With r²SCAN, we obtain for a neutral missing cobalt atom in orthorhombic Co5B16 [Pmma] (site 4i at 0.15 0 0.43, Co-rich) a unrelaxed formation energy of 2.14 eV and a change of net moment of 0.0 μB.
With the RPA on formation and cohesion (on r2SCAN's orbitals), we obtain for tetragonal Ba2SeO5 [I4mm] a cohesive energy by the RPA of 4.41 eV per atom.
Calculations on InBr3 [C2/m] (at 600 K) with r2SCAN+rVV10 yield a lattice thermal conductivity (a) of 1.0 W/(m K), a lattice thermal conductivity (b) of 0.96 W/(m K) and a lattice thermal conductivity (c) of 0.39 W/(m K).
With r²SCAN, we obtain for orthorhombic ordered Ba0.5Sr0.5In [Pmm2] a mean interband ε2 from 800 to 2500 nm of 25.
With r2SCAN+rVV10 shifted to the HSE06 gap, we obtain for monoclinic C11H22INO2 [P21] a refractive index at 589 nm (along b) of 1.67, a refractive index at 589 nm (at 20° from a) of 1.68 and a refractive index at 589 nm (at 40° from c) of 1.69.
Calculations on beta-V2Mn2O7 [C2/m] with r2SCAN+U yield a volume of 12.7 Å³ per atom. As measured, it has a volume of 12.85 Å³/atom (diffraction).
With r²SCAN, we obtain for tetragonal RuLaAsO [P4/nmm] (remark: metallic, and in good metals electrons carry most of the heat) an electronic thermal conductivity by Wiedemann Franz at 300 K of 25 W/(m K), a bulk over shear modulus of 2.07, a longitudinal sound speed of 4.77 km/s, a transverse sound speed of 2.59 km/s, a mean sound speed of 2.89 km/s, a Debye temperature of 326 K and a minimum lattice thermal conductivity of 0.80 W/(m K). As measured, it has a Debye temperature of 330 K (ZrCuSiAs type, tetragonal, ceramic, calorimetric, low-temperature heat capacity).
With r²SCAN, we obtain for carbon substituting for oxygen next to carbon substituting for oxygen in alpha-quartz SiO2 [P3221] (remark: C_O–C_O(-2) has rearranged away from the named sites) a transition level above valence band (-1/-2) of 6.42 eV.